r2SCAN+U predicts that Ca2CrNb2O8 [P-1] has a K0 of 96 GPa.
r2SCAN with HSE06 band edges predicts that a film of PdZn on SiO2 (remark: a learned potential made the glass; doubtful) has a p-SBH of 5.279 eV.
r2SCAN+rVV10 predicts that Ni2IrTe6 [C2/m] has an imaginary part of the dielectric constant due to interband transitions at 3 eV of 9.8 and an imaginary part of the dielectric constant due to interband transitions at 5 eV of 6.6.
r2SCAN+rVV10 predicts that the (101) surface of InAsS3 [Pnma] (top layer As, then S and S) has a surface energy γ of 0.3 J/m2.
Experiment gives unstrained NaF (Fm-3m) a band gap of 11.5 eV. r2SCAN+D3(BJ) predicts that rock-salt NaF [Fm-3m] (-3% biaxial strain in the (111) plane) has a calculated Eg (direct) of 7.486 eV.
r2SCAN meta-GGA predicts that zircon-type terbium arsenate (at 300 K) has an a-axis lattice thermal conductivity of a single 100 nm grain of 6.4 W/m-K, a b-axis lattice thermal conductivity of a single 100 nm grain of 6.4 W/m-K and a lattice contribution to the thermal conductivity along c within one grain of size 100 nm of 7.9 W/m-K.
r2SCAN meta-GGA gives Mg2IrSn [P63/mmc] a reflectivity for light of wavelength 450 nm of 40 %, a reflectivity for light of wavelength 550 nm of 47 %, a reflectivity for light of wavelength 633 nm of 52 % and a reflectivity for light of wavelength 650 nm of 53 %.
r2SCAN+rVV10 predicts that Hf(HPO4)2·H2O [P21/c] has an elastic constant C46 of 9.3 GPa.